First-principles data

With r2SCAN, we obtain for Ca4Bi2O9 (P63/m) a B$_{0}$ of 87 GPa.
With r2SCAN, we obtain for Ni$_{9}$Si$_{2}$Sn (P4/mmm, tetragonal) a B$_{0}$ of 218 GPa.
Calculations on GaMnPtZn (I$\bar{4}$m2, tetragonal) with r2SCAN yield a B$_{0}$ of 144 GPa.
With r2SCAN+rVV10, we obtain for Ge$_{3}$La$_{4}$ (I$\bar{4}$3d, cubic) a B$_{0}$ of 54 GPa.
Calculations on Mo3RhN (Pm-3m) with r2SCAN yield a B$_{0}$ of 298 GPa.
Calculations on NbTa$_{5}$Te$_{6}$ (P$\bar{6}$2m, hexagonal) with MACE-MPA-0 (machine-learned potential) (remark: doubtful: it relaxed to a cell whose proportions differ from the given one's by over 8%) yield a B$_{0}$ of 166 GPa.
With HSE06, we obtain for cubic BaO$_{3}$Zr a B$_{0}$ of 165 GPa.
With PBEsol, we obtain for ordered Mg$_{0.5}$Hg$_{0.5}$Se$_{0.75}$Te$_{0.25}$ (P3m1, trigonal) a B$_{0}$ of 45 GPa.
Calculations on Si2BP (P2221) with r2SCAN yield a B$_{0}$ of 120 GPa.
Calculations on ordered BaIn$_{2}$Ga$_{0.5}$Al$_{1.5}$ (P$\bar{4}$m2, tetragonal) with r2SCAN yield a B$_{0}$ of 46 GPa.
Calculations on K$_{2}$NbS$_{4}$V (P$\bar{6}$m2, hexagonal) with LDA yield a B$_{0}$ of 84 GPa.
With r2SCAN, we obtain for AgAuO$_{4}$Y$_{2}$ (P$\bar{6}$m2, hexagonal) a B$_{0}$ of 120 GPa.
With r2SCAN+rVV10, we obtain for Bi$_{2}$S$_{3}$ (P2$_{1}$/c, monoclinic) a B$_{0}$ of 26 GPa. When Bi2S3 (Pnma) is measured, the bulk modulus is 36.6 GPa (pressure-volume equation of state).
With r2SCAN, we obtain for MnNi$_{12}$Pt$_{3}$ (P4/mmm, tetragonal) a B$_{0}$ of 212 GPa.
With PBEsol, we obtain for CsLaSeTe (R3m, rhombohedral) a B$_{0}$ of 30 GPa.
With PBEsol, we obtain for ordered Ba$_{0.8}$Sr$_{0.2}$Te (I4/mmm, tetragonal) a B$_{0}$ of 33 GPa.